First-principles data

r²SCAN+U run on BaFeSi4O10 [P4/ncc] finished: V/N = 14 A^3/atom [experiment: volume 14.19 Å³/atom (diffraction)]
PBEsol run on Co2PtTiSi2 [P-4m2] finished: V/N = 14 A^3/atom
SOGGA11 run on delafossite AgAlO2 [R-3m] finished: V/N = 11 A^3/atom [experiment: AgAlO2 (P63/mmc): volume 11.09 Å³/atom (diffraction)]
optB88-vdW run on CTe2 [Cmce] finished: V/N = 35 A^3/atom
HSE06 run on Cs2BrClF2 [I4mm] finished: V/N = 31 A^3/atom
HSE06 run on SrGa12O19 [P6_3mc] finished: V/N = 10 A^3/atom
r²SCAN+rVV10 run on YIrSi [Pnma] finished: V/N = 18 A^3/atom
r²SCAN+SOC run on Mo6AlGe [Pm-3] finished: V/N = 15 A^3/atom
r2SCAN run on RaPdBr6 [R-3m] finished: V/N = 32 A^3/atom
SevenNet-l3i5 (machine-learned potential) run on BaIrSiO6 [P312] finished: V/N = 14 A^3/atom
r²SCAN+U run on CaCoSi2O6 [C2/c] finished: V/N = 11 A^3/atom [experiment: volume 11.09 Å³/atom (diffraction)]
r2SCAN run on Sr3Ca5Ni2S12 [R32], biaxially strained by -1.6% in the (11-20) plane finished: V/N = 22 A^3/atom
r2SCAN run on ZrTi3Co2Ni2Ge4 [Pm], at 1.5 GPa finished: V/N = 14 A^3/atom
r2SCAN run on MgHfPt4Si2 [Amm2] finished: V/N = 16 A^3/atom
r²SCAN+rVV10 run on Cd0.371Zn0.629Te [F-43m], random alloy finished: V/N = 30 A^3/atom
PBEsol run on Fr2MgH4 [I4/mmm] finished: V/N = 20 A^3/atom
r²SCAN-L run on NbPd4 [I4/m], -1% biaxial strain in the (001) plane finished: V/N = 15 A^3/atom
r²SCAN+rVV10 run on Cs5PaO6 [C2/m] finished: V/N = 24 A^3/atom
r2SCAN run on Ti4Zn2N [Fd-3m] finished: V/N = 14 A^3/atom
r²SCAN+D3(BJ) run on C6H17BiN2O5 [P-1] finished: V/N = 9 A^3/atom
PBEsol run on Ba2IrCuIn4 [Amm2] finished: V/N = 26 A^3/atom
r2SCAN run on RhTaO4 [Cmmm] finished: V/N = 11 A^3/atom
EAM (force field) run on FeCoPd6 [P4/mmm], -1.5% biaxial strain in the (001) plane finished: V/N = 14 A^3/atom
r2SCAN run on Mg2Y2LuIn [P-3m1], -0.75% biaxial strain in the (0001) plane finished: V/N = 26 A^3/atom